First-principles data

PBEsol, quasi-harmonic to first order, at constant pressure, with the electrons' part, if any gives Li2PdZnGa2 (P-3m1) a PBEsol specific heat at constant pressure at 300 K of 141.6 J/(mol K).

PBEsol, quasi-harmonic to first order, at constant pressure, with the electrons' part, if any predicts that beta-LuAlB4 has a PBEsol specific heat at constant pressure at 300 K of 97.8 J/(mol K).

PBEsol, quasi-harmonic to first order, at constant pressure, with the electrons' part, if any gives Lu3TaO4N2 (P1) a PBEsol specific heat at constant pressure at 300 K of 198 J/(mol K).

PBEsol, quasi-harmonic to first order, at constant pressure gives α-BeO a PBEsol specific heat at constant pressure at 300 K of 26.4 J/(mol K). When it is measured, the heat capacity is 25.52 J/(mol K) (298 K).

PBEsol, quasi-harmonic to first order, at constant pressure gives monoclinic AlNbO4 (C2/m) a PBEsol specific heat at constant pressure at 300 K of 106.8 J/(mol K). As measured, it has a heat capacity of 98.88 J/(mol K) (polycrystal, 273 K, DSC).

PBEsol, quasi-harmonic to first order, at constant pressure, with the electrons' part, if any gives Ca5Pd6Ge6 (Im-3m) a PBEsol specific heat at constant pressure at 300 K of 416 J/(mol K).

PBEsol, quasi-harmonic to first order, at constant pressure gives EuTiNb2N4 (P-3m1) a PBEsol specific heat at constant pressure at 300 K of 156.8 J/(mol K).

PBEsol, quasi-harmonic to first order, at constant pressure, with the electrons' part, if any predicts that YCu4Al8 (I4/mmm) has a PBEsol specific heat at constant pressure at 300 K of 304 J/(mol K).

PBEsol, quasi-harmonic to first order, at constant pressure, with the electrons' part, if any predicts that Ba2Cu3P4 (Ibam) has a PBEsol specific heat at constant pressure at 300 K of 215.1 J/(mol K).

PBEsol, quasi-harmonic to first order, at constant pressure predicts that Ca3Ag3TlP2 (P-62m) has a PBEsol specific heat at constant pressure at 300 K of 223.2 J/(mol K).

PBEsol, quasi-harmonic to first order, at constant pressure, with the electrons' part, if any gives Ni2P (P-62m) a PBEsol specific heat at constant pressure at 300 K of 70.2 J/(mol K). As measured, it has a heat capacity of 64.81 J/(mol K) (298 K).

PBEsol, quasi-harmonic to first order, at constant pressure predicts that ZrIrBi (F-43m) has a PBEsol specific heat at constant pressure at 300 K of 72.6 J/(mol K).

PBEsol, quasi-harmonic to first order, at constant pressure predicts that RhNbO4 (Imma) has a PBEsol specific heat at constant pressure at 300 K of 110.4 J/(mol K).

PBEsol, quasi-harmonic to first order, at constant pressure gives hexagonal ZrO a PBEsol specific heat at constant pressure at 300 K of 40.4 J/(mol K).

PBEsol, quasi-harmonic to first order, at constant pressure gives ScAlSi (Cmcm) a PBEsol specific heat at constant pressure at 300 K of 67.8 J/(mol K).

PBEsol, quasi-harmonic to first order, at constant pressure, with the electrons' part, if any predicts that PaRhPb (F-43m) has a PBEsol specific heat at constant pressure at 300 K of 76.2 J/(mol K).